TlNBr (P21/c) by r²SCAN+rVV10 shifted to the HSE06 gap => absorption threshold for vertical transitions at α = 1 μm⁻¹ 3.81 eV, calculated absorption edge offset above Eg 0.07 eV, absorption threshold for vertical transitions at α = 10 μm⁻¹ 4.14 eV, 589 nm absorption coefficient due to k-conserving transitions 0.00 per μm, maximum theoretical PV efficiency for a 0.5-micrometer-thick absorber (direct absorption only) 0.2 %
In1 Pt1 Y1 (P-62m) by r2SCAN meta-GGA => calculated VBM–CBM gap 0.00 eV; vs observed: band gap 0 eV (a metal, no gap)
Ir1 La16 Si11 (101) (P-4) by r2SCAN meta-GGA => E_surf 1.05 J m⁻²
α-tetrathiafulvalene (C6H4S4), external pressure of 2 GPa by r²SCAN+D4 => calculated direct gap Eg,dir 1.200 eV
Ca5Ga2As4 (Cmce) by MS0 (remark: doubtful: it includes the strain energy of another functional's geometry) => formation enthalpy -0.85 eV atom⁻¹
HfS2(0001)/CdBr2(0001) [4H polytype] by r²SCAN+rVV10 with HSE06 band edges => barrier height for holes going from HfS2 to CdBr2 1.31 eV, barrier height for electrons going from CdBr2 to HfS2 -0.73 eV
Pd7Se2 (P21/c), neutral Se vacancy, Se-rich by r2SCAN meta-GGA => unrelaxed E_form 2.37 eV, net magnetic moment change Δμ 0.0 Bohr magnetons
Ge1 Te1 Zr2 (0001) (P63/mmc) by r²SCAN+rVV10 => WF 4.61 eV
As1 Na3 S3 (P213) by r²SCAN with HSE06 band edges (remark: only lower bounds) => p-type pinning level above the valence band edge 0.16 eV, n-type pinning energy below the conduction band minimum 1.16 eV
Li1 Nb1 S1 Se1 (P-3m1) by r²SCAN shifted to the HSE06 gap => long-wavelength refractive index 3.43, electronic part of the relative permittivity (εel) 11.8, refractive index at 589 nm 4.65, optical anisotropy Δn in the long-wavelength limit 0.780, Δn at 589 nm 1.880, absorption threshold for vertical transitions at α = 1 μm⁻¹ 1.80 eV
KBaSb (P63/mmc) by PET-OMAD-S+D3(BJ) (machine-learned potential) => bulk modulus B 28 GPa
Ag3 Cu1 S2 (I41/a) by r2SCAN meta-GGA => Cu-site Vzz -7.96 ×10²¹ V/m², EFG asymmetry (Cu) 0.13, Cu NQCC (absolute value) 42.4 MHz, highest zero-field quadrupole resonance frequency of the Cu nuclei 21.2 MHz, S-site Vzz 3.41 ×10²¹ V/m², EFG asymmetry (S) 0.93
As4 Si2 Sr3 (C2/c), C_As center, 8f (0.25, 0.2, 0.28) by HSE06 hybrid DFT (remark: further charges may be stable) => acceptor level (0/−1) above Ev 0.42 eV, acceptor level (0/−1) below Ec 1.07 eV
Al1 Fe4 Si2 V1 (0001) (R-3m), outermost layer Fe, subsurface Si, from the bulk band edges by r2SCAN meta-GGA => surface EA 3.07 eV
Ag1 Ba1 F6 Ir1 (P312) by r2SCAN meta-GGA (remark: has imaginary modes; without LO-TO splitting) => ω_max(Γ) 539 1/cm
C16H17N3O4 (P-1) by r²SCAN+rVV10 with HSE06 band edges (remark: Its two limits cross in one growth, so at every Fermi level some native defect's formation energy is below zero, and by these energies the crystal would disorder or decompose in that growth) => p-type pinning level above the valence band edge 2.00 eV, n-type pinning energy below the conduction band minimum 3.09 eV
PbCrO4 (P21/c), on the r2SCAN structure by an optimally tuned hybrid with spin-orbit coupling => calculated direct gap Eg^dir 3.15 eV; vs observed: band gap 2.3 eV (monazite, monoclinic P21/n, optical absorption)
ordered In0.2Ga0.8Sb (R3m) by r²SCAN+rVV10 => cell volume per atom 29.7 Å³/atom
K2 O6 Pa1 Pt1 (Fm-3m) by r2SCAN meta-GGA => K-site Vzz 0.00 ×10²¹ V/m², Pt-site Vzz 0.00 ×10²¹ V/m², Pa-site Vzz 0.00 ×10²¹ V/m², O-site Vzz 10.2 ×10²¹ V/m², EFG asymmetry (O) 0.00, O NQCC (absolute value) 6.34 MHz
As3 B2 Ga1 In1 Sb1 (Cm) by r2SCAN meta-GGA => calculated VBM–CBM gap 0.00 eV
Al2 Fe7 (P-3m1) by r2SCAN meta-GGA => minimum optical phonon frequency ω_min at the Γ point (imaginary modes negative) 119.9 1/cm
Zn3BeS4 (I-42m), Be on Zn's site, site 4d at 0 0.5 0.25, in the growth that favours it most by r²SCAN with HSE06 band edges => formation energy (EF = Eg/2) 0.12 eV
Mg2 Mn1 Rh3 (Cmmm) by r2SCAN meta-GGA => cell volume per atom 14.4 Å³/atom
Nb2 Pd3 Se8 (Pbam), Pd_Nb center by r²SCAN with HSE06 band edges => E_ZPL (hole capture, initial charge -1) 0.73 eV, relaxation energy E_rel (hole capture, initial charge -1) 0.09 eV, average phonon energy for hole capture in charge state -1 12 meV, Huang–Rhys factor (lower bound) for hole capture in the -1 charge state 7.8, ΔEb (classical, nonradiative hole capture, q = -1) 1.11 eV, photoluminescence peak energy for radiative recombination of a valence-band hole with the defect in charge state -1 0.64 eV